DFT (r2SCAN) predicts that CuSc₆P₂ in P6̄2m has a net magnetic moment of 0.6 μB/atom.
DFT (r2SCAN) gives NbLiCsF₆ in P312 a net magnetic moment of 0.1 μB/atom.
r2SCAN+rVV10 gives NbTaHg₂H₂S₄ in P6̄m2 a net magnetic moment of 0.0 μB/atom.
r2SCAN+U gives RhFe₂BO₆ in P2₁2₁2₁ a net magnetic moment of 0.0 μB/atom.
r2SCAN+rVV10 predicts that Bi₃Ag in Pnma has a net magnetic moment of 0.0 μB/atom.
r2SCAN+rVV10 predicts that NiAs-type iron(II) oxide has a net magnetic moment of 0.0 μB/atom.
DFT (r2SCAN) predicts that Pt₂Pd₆Fe in P4₂/mnm has a net magnetic moment of 0.7 μB/atom.
DFT-PBEsol predicts that half-Heusler IrTiAs has a net magnetic moment of 0.0 μB/atom.
WC predicts that AlMnLa₂O₆ in P4/mmm has a net magnetic moment of 0.4 μB/atom.
DFT (r2SCAN) gives PtPd₈ in I4/mmm a net magnetic moment of 0.4 μB/atom.
DFT (r2SCAN) predicts that PtFeMg₄La₂ in Amm2 has a net magnetic moment of 0.3 μB/atom.
LAK predicts that Sc2FeC2 in C2/m has a net magnetic moment of 0.4 μB/atom.
r2SCAN+U gives BaSr2CuF8 in P-1 a net magnetic moment of 0.1 μB/atom.
DFT (r2SCAN) predicts that Pd₄Zr₃Sc in I4/mmm has a net magnetic moment of 0.0 μB/atom.
DFT (r2SCAN) predicts that Nb₅Ti₁₄O₄N₁₇ in P3m1 has a net magnetic moment of 0.0 μB/atom.
r2SCAN+U gives CeZrMoO6 in P42nm a net magnetic moment of 0.2 μB/atom.
DFT (r2SCAN) predicts that FeInO3 in R32 has a net magnetic moment of 0.0 μB/atom.
DFT (r2SCAN) predicts that AuPtLa in Pmma has a net magnetic moment of 0.0 μB/atom.
DFT (r2SCAN) gives Ir2Si3 in P63/mmc a net magnetic moment of 0.0 μB/atom.
DFT (r2SCAN) gives Ti4Cd2N in Fd-3m a net magnetic moment of 0.0 μB/atom.
DFT (r2SCAN) predicts that AlFe₂B₂ in Cmmm has a net magnetic moment of 0.6 μB/atom. In the lab, it shows a saturation moment per atom of 0.5 μB (orthorhombic AlFe2B2 type, powder, SQUID magnetometry).
DFT-PBEsol gives the (0001) facet of Pt₃V in P6₃/mmc (6.7 Å thick layer) a net magnetic moment of 0.0 μB/atom.
DFT (r2SCAN) gives Rh₅Gd₂B₄ in Fmmm a net magnetic moment of 1.3 μB/atom.
r2SCAN+rVV10 gives NiIn2Sb3 in P63/mmc a net magnetic moment of 0.0 μB/atom.